Simulation summary

[r2SCAN] Ba2NdAlO5 (P21) (remark: signs depend on the cell's orientation): Pockels coefficient (r41) = -0.58 pm/V, Pockels coefficient (r63) = 0.00 pm/V
[r2SCAN+rVV10] C12H20CuN10O6 (P-1): field gradient Vzz (Cu) = -8.89 ×10²¹ V/m², field gradient's asymmetry (Cu) = 0.38, quadrupole coupling size (Cu) = 47.3 MHz, highest NQR line (Cu) = 24.2 MHz
[r2SCAN] thulium copper germanide TmCuGe (P6_3/mmc): interband ε2 (3 eV) = 8.0, interband ε2 (5 eV) = 11
[HSE06] P-4m2 AlInAs2(001) [zincblende (100)] on I-42d CdSnAs2(100), fit 4 (remark: not checked against measurements): valence offset (film less substrate) = -0.29 eV, conduction offset (film less substrate) = 0.94 eV
[r2SCAN+rVV10] LiSH·H2O (C2/m): energy above hull = 0.0 meV/atom, cohesive energy = 3.41 eV/atom, density = 1.41 g/cm³
[HSE06] InxAl1−xAs (x = 0.244) (F-43m), random mixed crystal: theoretical band gap = 2.07 eV
[r2SCAN] scandium hafnium nitride Sc4HfN5 (Immm): states at Fermi level with spin-orbit coupling = 0.13 per eV per atom, cohesive energy with spin-orbit coupling = 6.78 eV/atom
[r2SCAN] a-SiO2/largely crystalline HfO2 with a mixed DyO_x–SnO_x layer (50% Dy, 50% Sn) (remark: a learned potential made the glass): threshold shift = -0.231 V, added thickness = 2.619 Å, energy per cation from its crystalline oxide = 0.300 eV
[r2SCAN] ZnSiAs2 (R3m): mean phonon frequency = 203 cm-1, Debye temperature of the mean phonon frequency = 389 K, widest phonon gap = 76 cm-1, zero point energy = 37.7 meV/atom, isochoric specific heat at 298 K = 0.372 J/(g K); vs measured: ZnSiAs2 (I-42d): Debye temperature = 347 K (calorimetric, specific heat)
[PBEsol] InAl2P2N (I-4m2): hole mass (harmonic mean over directions) = 0.186 m_e, shear modulus (Hill average) = 44.06 GPa, Young's modulus (Hill average) = 114.9 GPa, elastic constant C11 = 177.6 GPa, elastic constant C12 = 68.75 GPa
[HSE06] potassium rhodium telluride KRhTe2 (R-3m): theoretical band gap = 0.98 eV
[r2SCAN+U] LaU2O6 (P21): energy above hull = 10 meV/atom, density = 9.38 g/cm³
[r2SCAN] Ti-Zn-Sn compound TiZnSn (Cmmm): unscreened plasma energy of free electrons = 3.65 eV, least unscreened plasma energy over polarisations = 3.25 eV, lowest plasmon = 15.50 eV, sunlight absorbed by an opaque piece = 46 %, daylight through a 10 nm film = 22 %, width of hyperbolic range = 0.00 eV
[r2SCAN] Y-Fe-Bi compound Y6FeBi2 (P-62m): formation energy = -0.51 eV/atom
[r2SCAN] Ca-Mg-Zn compound Ca2Mg2Zn15 (R-3m): volume = 16.4 Å³/atom
[r2SCAN+rVV10] Rb3Ag2CaCl9 (P-3m1): electrons per atom (filled shells, Rb 4p) = 6.0, band centre from the Fermi level (filled shells, Rb 4p) = -9.72 eV, electrons per atom (filled shells, Ag 4d) = 9.5, band centre from the Fermi level (filled shells, Ag 4d) = -3.62 eV, electrons per atom (filled shells, Cl 3p) = 5.6, band centre from the Fermi level (filled shells, Cl 3p) = -2.33 eV
[HSE06] PbNiSi2O6 (C2/c): theoretical band gap = 4.88 eV
[r2SCAN] Ca2Ge3O8 (C2/m): mean on site force constant (Ca) = 155 N/m, mean on site force constant (Ge) = 436 N/m, mean on site force constant (O) = 245 N/m
[HSE06] InSbS3 (Pnma): theoretical band gap = 2.13 eV
[r2SCAN+rVV10] NaBiTeS (R3m): formation energy = -0.75 eV/atom
[r2SCAN] Mg-Zn-Ga compound Mg2ZnGa (P4/mmm): width of hyperbolic range = 0.00 eV, mean interband ε2 from 800 to 2500 nm = 35
[HISS] Hf3S4Te2 (C2/m): density of states within about 0.2 eV of the Fermi level = 0.026 states/eV per atom
[r2SCAN] Au7In2Bi (Cmmm): states at the Fermi level per eV per atom of its element (Au 5d) = 0.084, states at the Fermi level per eV per atom of its element (In 5s) = 0.11, states at the Fermi level per eV per atom of its element (In 5p) = 0.43, states at the Fermi level per eV per atom of its element (Bi 6s) = 0.011, states at the Fermi level per eV per atom of its element (Bi 6p) = 0.64
[r2SCAN+U] copper chromium oxide CuCr2O4 (I4_1/amd) (remark: may be too low, without LO-TO splitting): highest phonon frequency = 639 cm-1